Computed values

RbLi2I3 (Pmn21) | DD-r²SCANH with spin-orbit coupling | theoretical band gap: 5.91 eV
In3GaTeSe3 (Pm) | HSE06+D3 | theoretical band gap: 1.00 eV
FrSr2AtO6 (#146) | HSE06 | theoretical band gap: 2.82 eV
Cd3SeS2 (#164) | G0W0 with spin-orbit coupling | theoretical band gap: 0.76 eV
VIrSi (#62) | HSE06 | theoretical band gap: 0.00 eV
wurtzite-derived BeSiN2 | QSGW | theoretical band gap: 8.31 eV
Ba4Sr3MgGe4 (Pm) | r²SCAN | theoretical band gap: 0.32 eV
MnGa2Se4 (I-4) | HSE06 | theoretical band gap: 2.70 eV; vs expt.: optical gap = 2.5 eV (at 298 K, from a Tauc plot of absorption, on a single crystal)